Simulation summary

| formula | space group | case | theory | remark | result | lab value |
|---|---|---|---|---|---|---|
| Sr-Au-Zn compound Sr₂Au₇Zn | P-4m2 | - | DFT-r2SCAN | - | absolute value of the nuclear quadrupole coupling constant of zinc 2.79 MHz; highest zero-field quadrupole resonance frequency of the Zn nuclei 0.837 MHz | - |
| Sc-Mg-Rh-In compound Sc₂MgRh₄In | P4/mmm | - | DFT-r2SCAN | - | ρ_a(300 K) 7.7 micro-ohm cm; ρ_c(300 K) 7.7 micro-ohm cm | - |
| Sr₂NiSi₃ (strontium nickel silicide) | Pmm2 | - | DFT-r2SCAN | - | ħω_p 3.35 eV; rms electron group velocity at E_F 5.22 ×10⁵ m/s; ρ_0 × λ 24.3 ×10⁻¹⁶ Ω m²; minimum plasma frequency 2.42 eV; largest intraband plasma frequency 4.16 eV; resistivity scaling figure of merit ρλ for the best axis 17.3 ×10⁻¹⁶ Ω m² | - |
| Bi₂PdF₈ (bismuth palladium fluoride) | C2/m | - | r2SCAN+rVV10 | - | dE_g/dP -19.2 meV/GPa; computed volumetric deformation potential of the energy gap 1.09 eV; fractional change in magnetic moment per fractional change in volume 0.03; bulk modulus B 56.9 GPa | - |
| B₂CMn₂Y₂ | C2/m | - | DFT-r2SCAN | - | reflectivity at 450 nm 45 %; reflectivity at 550 nm 45 %; reflectivity at 633 nm 45 %; reflectivity at 650 nm 45 % | - |
| rutile MgF2 | P42/mnm | -3% biaxial strain in the (001) plane, other dimensions held | optB88-vdW | doubtful: the differences between the cells may be largely numerical noise or rounding; without LO-TO splitting | highest Γ-point phonon frequency 561 cm^-1 | unstrained MgF2 (rutile, P42/mnm): highest zone-centre phonon = 511.2 cm⁻¹ (single crystal, 300 K, Raman spectroscopy) |
| SrMg₃Si₂ (strontium magnesium silicide) | C2/m | - | DFT-r2SCAN | - | phonon free energy F_ph(50 K) 36 meV atom⁻¹; phonon free energy F_ph(100 K) 34 meV atom⁻¹; phonon free energy F_ph(200 K) 18 meV atom⁻¹; phonon free energy F_ph(298 K) -8 meV atom⁻¹; phonon free energy F_ph(600 K) -129 meV atom⁻¹; phonon free energy F_ph(1000 K) -349 meV atom⁻¹ | - |
| Y-Pd-Al compound Y₃Pd₁₂Al | P4/mmm | - | DFT-r2SCAN | - | number of 4d electrons per yttrium atom in filled states 2.0; centre of gravity of the occupied Y 4d states with respect to the Fermi energy -2.77 eV; number of 4d electrons per palladium atom in filled states 9.3; centre of gravity of the occupied Pd 4d states with respect to the Fermi energy -2.63 eV; number of 3p electrons per aluminum atom in filled states 1.8; centre of gravity of the occupied Al 3p states with respect to the Fermi energy -3.95 eV | - |
| C₇H₅N₅O₃ | Pnma | - | r2SCAN+rVV10 | - | m_e* 1.70 m_0 | - |
| Na2LaScSeS3 | Pm | +2% biaxial strain in the (010) plane | DFT-HSE06 | - | computed smallest direct gap 2.837 eV; energy relative to the unstrained structure 5.241 meV atom⁻¹; half-trace of the in-plane stress tensor (compression negative) 1.722 GPa | - |
| Cd-Ir-Au compound Cd₃IrAu₂ | P4/mmm | in the Mg₃IrAu₂ lattice | DFT-PBEsol | - | density of states N(E) averaged over approximately E_F ± 0.2 eV 0.264 states/eV per atom; intraband plasma frequency ω_p (isotropic average) 6.170 eV; free-carrier plasma energy in the ab plane 6.331 eV; free-carrier plasma energy in the c direction 5.834 eV; directionally averaged resistivity–mean free path product 12.83 10⁻¹⁶ Ω m²; basal-plane ρλ 11.86 10⁻¹⁶ Ω m² | - |
| purple plague (Al₂Au) | - | - | DFT-r2SCAN | - | maximum phonon energy 40 meV | - |
| IrBr2Cl6 | C2/c | - | r2SCAN+rVV10 | - | net spin moment 0.00 Bohr magnetons per atom | - |
| AgMnO₈S₂ | C2/m | - | r2SCAN+U | - | E_hull 0.0 meV atom⁻¹; volumetric mass density 3.92 g cm⁻³ | - |
| Hf₂TiN₃ (hafnium titanium nitride) | P-3m1 | - | DFT-r2SCAN | - | formation energy from the elements -1.88 eV/atom | - |
| Pd3Pb2S2 | R-3m | - | G₀W₀@r2SCAN | - | inelastic lifetime τ of 2 eV electrons in the G0W0 approximation 10.9 fs; inelastic mean free path of electrons at 2 eV from one-shot GW 5.3 nm; inelastic mean free path of electrons at 5 eV from one-shot GW 1.72 nm; τ_h at 2 eV (G₀W₀) 6.8 fs; hole IMFP at 2 eV (G0W0) 1.1 nm | - |
| Cu₂MgTiO₄ (copper magnesium titanium oxide) | P2/m | - | r2SCAN+U | - | bulk modulus K 150 GPa | - |
| C₆Cs₂FeMnN₆ | Fm-3m | - | SevenNet-0 (machine-learned potential) | - | longitudinal sound speed in the polycrystalline material 4.979 km s⁻¹; S-wave velocity of the polycrystalline material 1.363 km s⁻¹; θ_D from the mean sound velocity 183.7 K | - |
| MgS₃Si | R-3 | - | r2SCAN+D3(BJ) | - | formation energy from the elements -1.07 eV/atom | - |
| ClI₃Np | Cmcm | - | DFT-HSE06 | - | computed minimum direct band gap 2.14 eV | - |
| alpha-HC(NH2)2SnI3 | Amm2 | - | r2SCAN shifted to the HSE06 gap | - | static index of refraction (electronic only) 2.50; ion-clamped dielectric constant 6.27; refractive index at a wavelength of 589 nm 3.05; optical birefringence (λ → ∞) 0.100; optical anisotropy Δn (589 nm) 0.113; energy at which direct absorption first reaches 1 per micrometre 1.21 eV | HC(NH2)2SnI3 (Amm2): electronic permittivity = 8 (film, doped, Drude-Lorentz fit of mid-infrared reflectance near 1710 cm-1) |
| Ir2Ge3 | P63/mmc | - | DFT-r2SCAN | - | volumetric mass density 11.93 g cm⁻³; formation energy ΔE_cp relative to the most competing phases 78 meV atom⁻¹; atomisation energy per atom 5.42 eV/atom; density of states at the Fermi energy 0.29 per eV per atom | - |
| Ba₂ZnO₃ (barium zinc oxide) | C2/c | - | DFT-r2SCAN | - | volumetric mass density 5.84 g cm⁻³ | - |
| Zr-Rh-In compound ZrRh₃In₂ | P4/mmm | - | DFT-r2SCAN | elastically unstable | elastic tensor component C11 198 GPa; elastic tensor component C12 202 GPa; elastic tensor component C13 116 GPa; elastic tensor component C33 277 GPa; elastic tensor component C44 68.5 GPa; elastic tensor component C66 87.1 GPa | - |